Simulation summary

- monoclinic Bi2Sb2SSeTe4 (Cm, monoclinic): r2SCAN+D3(BJ) lowest optical phonon at the zone centre (negative if imaginary) 34.31 cm⁻¹
- rhombohedral magnesium mercury zinc selenide Mg$_2$HgZn$_2$Se$_5$ (R3m), under uniaxial strain of +3% in the [11-20] direction: DFT (PBEsol) lowest optical phonon at the zone centre (negative if imaginary) 20.02 cm⁻¹
- tetragonal Sr$_2$LiNSe (P4/mmm): SevenNet-l3i5 (machine-learned potential) lowest optical phonon at the zone centre (negative if imaginary) 64.46 cm⁻¹
- tetragonal Ti-Cr compound Ti$_4$Cr (I4/m), (001) plane strained biaxially by +3%, remaining dimensions unchanged: DFT (PBEsol) lowest optical phonon at the zone centre (negative if imaginary) 71.56 cm⁻¹
- tetragonal ScB$_4$N$_5$ (I-4m2), keeping the AlB$_4$N$_5$ lattice: SG4 lowest optical phonon at the zone centre (negative if imaginary) -103.6 cm⁻¹
- monoclinic scandium indium nitride Sc$_5$InN$_6$ (P2/m): MACE-MPA-0 (machine-learned potential) lowest optical phonon at the zone centre (negative if imaginary) 121.5 cm⁻¹
- tetragonal Nb-Pt compound Nb$_7$Pt (I4/mmm), keeping the V$_7$Pt lattice: HSE06 hybrid DFT lowest optical phonon at the zone centre (negative if imaginary) 169.8 cm⁻¹
- monoclinic Na$_2$RbSbSeS$_3$ (Cm): r2SCAN meta-GGA lowest optical phonon at the zone centre (negative if imaginary) 55.39 cm⁻¹, mean electronic relative permittivity 3.782, long-wavelength refractive index (mean over directions) 1.945
- trigonal cesium yttrium bismuth hydride CsYBiH (P3m1), keeping the CsInBiH lattice: r2SCAN+D3(BJ)-ATM lowest optical phonon at the zone centre (negative if imaginary) 56.17 cm⁻¹, mean electronic relative permittivity 5.888, long-wavelength refractive index (mean over directions) 2.427, birefringence (extraordinary less ordinary index) -0.334
- cubic Hf-Pd-Cu compound HfPdCu$_4$ (F-43m): r2SCAN meta-GGA lowest optical phonon at the zone centre (negative if imaginary) 111.4 cm⁻¹
- hexagonal Eu-Ag-Al-Ga compound Eu$_2$Ag$_6$AlGa$_3$ (P-6m2): r2SCAN meta-GGA lowest optical phonon at the zone centre (negative if imaginary) 44.70 cm⁻¹
- orthorhombic scandium indium aluminum nitride Sc$_3$InAlN$_5$ (Imm2): PBE0 lowest optical phonon at the zone centre (negative if imaginary) -134.8 cm⁻¹
- tetragonal Li$_2$GeMoN$_4$ (I-4), biaxially strained by +2% in the (001) plane: HSE06 hybrid DFT lowest optical phonon at the zone centre (negative if imaginary) 250.0 cm⁻¹
- tetragonal lanthanum iridium arsenide LaIrAs (I4$_1$md), biaxially strained by -1% in the (100) plane: r2SCAN meta-GGA lowest optical phonon at the zone centre (negative if imaginary) 58.09 cm⁻¹
- orthorhombic Hf-Al compound HfAl$_5$ (Cmmm), under uniaxial strain of -1% in the [001] direction: HSE06 hybrid DFT lowest optical phonon at the zone centre (negative if imaginary) 144.7 cm⁻¹
- cubic Nb-Ir compound Nb$_3$Ir (Pm-3n): DFT (PBEsol) lowest optical phonon at the zone centre (negative if imaginary) 109.3 cm⁻¹
- SrGe2Te3 (P-3m1): DFT (PBEsol) lowest optical phonon at the zone centre (negative if imaginary) 31.09 cm⁻¹
- rhombohedral ordered In$_{0.25}$Ga$_{0.75}$N (R3m): PBEsol0 lowest optical phonon at the zone centre (negative if imaginary) 78.85 cm⁻¹
- trigonal Co-Sn-Al compound Co$_7$SnAl$_4$ (P-3m1): DFT (PBEsol) lowest optical phonon at the zone centre (negative if imaginary) 81.18 cm⁻¹
- tetragonal Ti-Rh-Ag compound TiRhAg$_2$ (I4/mmm), at p = 4.5 GPa: r2SCAN meta-GGA (remark: doubtful) lowest optical phonon at the zone centre (negative if imaginary) 74.60 cm⁻¹
- Mg2RuGa3 (R-3m), -3% biaxial strain in the (0001) plane, other dimensions held: r2SCAN meta-GGA lowest optical phonon at the zone centre (negative if imaginary) 57.87 cm⁻¹
- half-Heusler BiFeNb (F-43m): r2SCAN meta-GGA lowest optical phonon at the zone centre (negative if imaginary) 179.9 cm⁻¹, mean lattice thermal conductivity at 300 K 20.90 W/(m K), mean lattice thermal conductivity at 300 K with a single isotope of each element 20.93 W/(m K)
- rhombohedral ordered Sn$_{0.5}$Ge$_{1.5}$O$_3$ (R3), at p = 1.5 GPa: rVV10 lowest optical phonon at the zone centre (negative if imaginary) 123.3 cm⁻¹
- cubic spinel Ge$_3$N$_4$, at p = 10 GPa: r2SCAN meta-GGA lowest optical phonon at the zone centre (negative if imaginary) 161.3 cm⁻¹, mean electronic relative permittivity 6.056, long-wavelength refractive index (mean over directions) 2.461, birefringence (extraordinary less ordinary index) 0.000 [experiment: Ge3N4 (Fd-3m) at ambient pressure: refractive index = 2.4 (Brillouin scattering combined with laser ultrasonics)]
- rhombohedral scandium gallium nitride Sc$_4$Ga$_3$N$_7$ (R3m): PET-OMat-S (machine-learned potential) lowest optical phonon at the zone centre (negative if imaginary) -110.2 cm⁻¹
- rhombohedral zirconium sulfide ZrS$_2$ (R-3m), keeping the ZrSe$_2$ lattice: rVV10 lowest optical phonon at the zone centre (negative if imaginary) 120.7 cm⁻¹
- L12 Pd$_3$V: r2SCAN meta-GGA lowest optical phonon at the zone centre (negative if imaginary) 136.7 cm⁻¹
- orthorhombic Hf-Ti-Os-Al compound HfTi$_2$Os$_3$Al$_6$ (Imm2): DFT (PBEsol) lowest optical phonon at the zone centre (negative if imaginary) 68.80 cm⁻¹
- trigonal potassium indium selenide KInSe$_2$ (P-3m1): rev-vdW-DF2 lowest optical phonon at the zone centre (negative if imaginary) 89.47 cm⁻¹
- tetragonal W-Ru-Ag compound WRuAg$_2$ (I-4m2): PET-OMat-S (machine-learned potential) lowest optical phonon at the zone centre (negative if imaginary) 70.54 cm⁻¹
- Heusler InAu$_2$Y: DFT (PBEsol) lowest optical phonon at the zone centre (negative if imaginary) 68.90 cm⁻¹, electron-phonon coupling constant λ 0.694, electrons' mean free path at 300 K 6.020 nm
- monoclinic Pd-Sn compound Pd$_5$Sn (C2/m), biaxially strained by +1.5% in the (010) plane: r2SCAN meta-GGA lowest optical phonon at the zone centre (negative if imaginary) 98.44 cm⁻¹